DFT results

With r2SCAN, we obtain for orthorhombic RbKF3 (Imma) a net spin moment of 0.2 μB per atom.
Calculations on cubic K2BiRuO6 (Fm-3m) with WC yield a net spin moment of 0.1 μB per atom.
Calculations on monoclinic CsSbCl4 (P2/c) with vdW-DF3-opt2 yield a net spin moment of 0.0 μB per atom.
Calculations on the (010) face of orthorhombic Fe5As (Cmmm) (thickness t = 17.8 Å) with PBEsol yield a net spin moment of 1.7 μB per atom.
With r2SCAN, we obtain for V3Fe5Zn2 (Cm) (remark: the magnetic order is undecided) a net spin moment of 0.8 μB per atom.
With r2SCAN+U, we obtain for rhombohedral Cr4HO6 (R3) a net spin moment of 1.0 μB per atom.
With LDA, we obtain for the (100) face of tetragonal CaMnIrGe2 (I-4m2) (thickness t = 4.0 Å) a net spin moment of 0.8 μB per atom.
With HSE06, we obtain for trigonal ZrMo2CrN4 (P3m1) a net spin moment of 0.3 μB per atom.
With r2SCAN+U+rVV10, we obtain for monoclinic CrH2P3O10·2H2O (P2/c) a net spin moment of 0.1 μB per atom.
With r2SCAN, we obtain for cubic CsIn2 (Pm-3m) a net spin moment of 0.0 μB per atom.
Calculations on trigonal TlBaPuCl6 (P-31c) with r2SCAN+rVV10 yield a net spin moment of 0.6 μB per atom.
With r2SCAN, we obtain for monoclinic Ba7Ir6O19 (C2/m) a net spin moment of 0.0 μB per atom.
Calculations on CsLi2(OH)3 (Cmcm) with r2SCAN yield a net spin moment of 0.0 μB per atom.
Calculations on LiEuPSe4 (Ama2) with rVV10 (remark: in its own antiferromagnetic order) yield a net spin moment of 0.0 μB per atom.
Calculations on Ag3CrF7 (Cm) (on the lattice of Ag3TiF7) with PBEsol yield a net spin moment of 0.2 μB per atom.
With r2SCAN, we obtain for orthorhombic NbNiB2 (Pnma) a net spin moment of 0.0 μB per atom.
With r2SCAN, we obtain for orthorhombic ZrTaFe (Amm2) a net spin moment of 0.0 μB per atom.
With r2SCAN, we obtain for cubic Mn3ZnC (Pm-3m) (remark: doubtful: two programs disagree under PBEsol) a net spin moment of 2.0 μB per atom. When it is measured, the saturation moment per atom is 0.942 μB (cubic perovskite, ferromagnetic cubic phase, extrapolated from 231 K).
Calculations on RbAmO3 (Pm-3m) with r2SCAN yield a net spin moment of 0.0 μB per atom.
Calculations on CrNiP (P-62m) with r2SCAN yield a net spin moment of 1.0 μB per atom. As measured, CrNiP (Pnma) has a net moment of 0.272 μB/atom (with 9.7% by weight of a second CrNiP phase, at 4.2 K, from an Arrott plot of magnetisation, on a polycrystal).
Calculations on Ba2MnTe3 (Pnma) with r2SCAN+rVV10 yield a net spin moment of 0.0 μB per atom.
Calculations on D019 Mn3Ga (P63/mmc) with LDA yield a net spin moment of 2.0 μB per atom. When it is measured, the saturation moment per atom is 0.015 μB (Ni3Sn type (D0_19), 0 K, from saturation magnetization).
With PBEsol, we obtain for cubic Laves phase EuRh2 (-2.4% (001) biaxial strain) a net spin moment of 2.1 μB per atom.
Calculations on UAu2 (P6/mmm) with r2SCAN yield a net spin moment of 0.0 μB per atom.